Computed values

We ran r²SCAN on Bi1 F6 Mg1 (R-3, rhombohedral) and found that its largest atomic moment is 0.15 μB.
When Al1 B1 P1 Sb1 (P3m1, trigonal) (at 9 GPa) is calculated with PET-MAD-S 1.6 (machine-learned potential), the mean lattice thermal conductivity at 300 K is 93.26 W/(m K), the lattice thermal conductivity across the c axis at 300 K is 108.0 W/(m K), the lattice thermal conductivity along the c axis at 300 K is 63.87 W/(m K) and the mean lattice thermal conductivity at 300 K with a single isotope of each element is 97.33 W/(m K).
We ran r²SCAN+rVV10 on BN (Fmm2) and found that its electron effective mass is 0.46 electron masses.
When Al1 Na1 Si1 (P4/nmm, tetragonal) (+2% equibiaxial strain in (001), other strain components zero) is calculated with SevenNet-0 (machine-learned potential), the energy relative to the unstrained cell is 4.163 meV/atom and the mean in-plane stress, positive in tension is 1.512 GPa.
When Ba1 Cs1 O6 Re1 Sr1 (Pc, monoclinic) is calculated with r²SCAN, the density is 6.54 g/cm³ and the cohesive energy is 5.38 eV/atom.
When C1 Nb5 Rh3 (P63/mcm, hexagonal) is calculated with r²SCAN, the calculated band gap is 0.00 eV.
When B1 Mn2 (I4/mcm) is measured, the volume is 9.29 Å³/atom (diffraction). We ran PET-OMAD-S (machine-learned potential) on B1 Mn2 (I4/mcm, tetragonal) and found that its volume is 8.5 Å³ per atom.
When HgHf(PO4)2 (C2/m) is calculated with HSE, the calculated band gap is 5.11 eV.
Experimentally, undoped SiC (2H, P63mc) has a band gap of 3.33 eV. When the point defect Sb_Si in 2H-SiC (P63mc, hexagonal) (1 in every 18 substituted) is calculated with r²SCAN+D3(BJ), the calculated widest gap near the Fermi level is 2.665 eV and the calculated gap between filled and empty levels is 0.000 eV.
When Rb5Na7Lu4F24 (P1) is calculated with r²SCAN (remark: without LO-TO splitting), the highest zone-center phonon is 524 cm⁻¹.
We ran r²SCAN on Cd1 Na1 P1 (Pnma, orthorhombic) and found that its hole mass in the heaviest direction is 0.99 mₑ, its holes' distance to the next band at their edge is 0.02 eV, its electrons' least distance to the next band, among the states near their edge is 0.39 eV, its holes' least distance to the next band, among the states near their edge is 0.00 eV and its mean mass of the heavier carrier in r2SCAN is 0.69 mₑ.
When VAl2B4 (R-3m) is calculated with r²SCAN, the largest atomic moment is 0.84 μB, the magnetisation is 0.00 T, the size of the spin polarisation at Fermi level is 0.0 % and the lead of parallel spins over the best other order is -40 meV per magnetic atom.
We ran r²SCAN+rVV10 on BaAuBr (Pnma) and found that its magnetic moment is 0.00 μB per atom.
We ran r²SCAN+rVV10 on Li2 Pt1 Se3 (C2/m, monoclinic) and found that its density is 6.53 g/cm³, its energy above competing phases is 89 meV/atom and its cohesive energy is 3.75 eV/atom.
We ran r²SCAN+rVV10 on Lu1 S2 Tl1 (P63/mmc, hexagonal) and found that its density is 7.51 g/cm³, its energy above competing phases is -45 meV/atom and its cohesive energy is 4.96 eV/atom.
We ran r²SCAN on AgAsSe2 (P21/c) and found that its density is 5.84 g/cm³, its energy above competing phases is 42 meV/atom and its cohesive energy is 2.81 eV/atom.